Computed values

monoclinic CaV2O4 [P2_1/c]; r2SCAN+U; largest magnetic moment from the spin density integrated over an atomic sphere 1.50 μB; energy change from the most favourable altermagnetic order to the most favourable competing order -33 meV per magnetic atom; vs lab value: ordered moment = 1.06 μB (antiferromagnetic low-temperature phase, for V, neutron powder diffraction)
V2Ni9Si [P4/mmm]; r2SCAN; largest magnetic moment from the spin density integrated over an atomic sphere 0.77 μB
Ti13Sn3 [Pm]; r2SCAN; largest magnetic moment from the spin density integrated over an atomic sphere 0.91 μB
monoclinic LiTlFe2Cl8 [C2/m]; r2SCAN+U+rVV10; largest magnetic moment from the spin density integrated over an atomic sphere 3.89 μB
CaMnF5 [C2/c]; r2SCAN+U; largest magnetic moment from the spin density integrated over an atomic sphere 3.25 μB; avg. spin splitting (VBM − 1 eV to VBM) 0.004 eV; mean spin-splitting energy over the first 1 eV of the unoccupied bands 0.004 eV
monoclinic NiAu2F8 [C2]; r2SCAN+U+rVV10; largest magnetic moment from the spin density integrated over an atomic sphere 1.74 μB
orthorhombic TiFeSi2 [Pbam]; r2SCAN; largest magnetic moment from the spin density integrated over an atomic sphere 1.67 μB; energy change from the most favourable altermagnetic order to the most favourable competing order -25 meV per magnetic atom
monoclinic CuAs2O6 [C2/m]; r2SCAN+U; largest magnetic moment from the spin density integrated over an atomic sphere 0.78 μB